DFT results

FrK2Ag3As2 [R-3m] by r²SCAN+rVV10 => K 3p electron count per atom (filled states) 6.0, occupied K 3p band center relative to the valence band maximum -14.50 eV, Ag 4d electron count per atom (filled states) 9.8, occupied Ag 4d band center relative to the valence band maximum -4.09 eV, As 4s electron count per atom (filled states) 1.8, occupied As 4s band center relative to the valence band maximum -9.90 eV
half-Heusler ZrPdPb [F-43m] by GGA-PBEsol => wavenumber of the lowest-lying optical phonon at the Brillouin zone centre (negative if imaginary) 148.7 cm^-1, linear birefringence (e-ray index minus o-ray index) 0.000
GaAlTe3 [Cc] by r²SCAN+rVV10 and r²SCAN => Fröhlich α (electrons) 0.385, electron polaron binding energy E_p 8.5 meV, electron polaron mass 0.25 m_e, hole Fröhlich coupling constant 0.551, stabilisation energy of the hole polaron 13 meV, averaged LO-phonon energy E_LO 22 meV
monoclinic Mg2ZnTe3 [Cc], fluorine-for-tellurium substitution, Wyckoff 4a (0.38, 0.08, 0.14), at the chemical potential limit that most favors the defect by r²SCAN+rVV10 with HSE06 band edges => formation energy in the +1 charge state with the Fermi level at the valence band maximum 0.36 eV, formation energy in the -1 charge state with the Fermi level at the valence band maximum 4.00 eV, formation energy in the -2 charge state with the Fermi level at the valence band maximum 7.14 eV, formation energy in the -3 charge state with the Fermi level at the valence band maximum 10.16 eV
MgIn2O4 [Imma], at 600 K by r²SCAN => wavenumber below which modes carry 50% of the heat in a polycrystal with 100 nm grains 80 cm^-1, wavenumber below which modes carry 90% of the heat in a polycrystal with 100 nm grains 219 cm^-1
rhombohedral Au2BiAs [R-3m] by r²SCAN => unscreened Drude plasma frequency ħω_p 7.45 eV, minimum Drude plasma frequency over polarization directions 6.42 eV, energy of the lowest plasmon mode 9.91 eV, localized surface plasmon resonance quality factor −ε_1/ε_2 at 633 nm 0.94, total solar absorptance of an opaque surface 20 %, daylight transmittance of a 10 nm film 15 %
Rh2VGe [I4/mmm] by GGA-PBEsol => electron-phonon mass enhancement parameter λ of minority-spin carriers 0.28, transport EPC parameter in the minority spin channel 0.32
tetragonal AuPb3 [I-42m] by GGA-PBEsol => mean atomic volume 26.5 Å^3/atom [expt.: volume = 26.27 Å³/atom (diffraction)]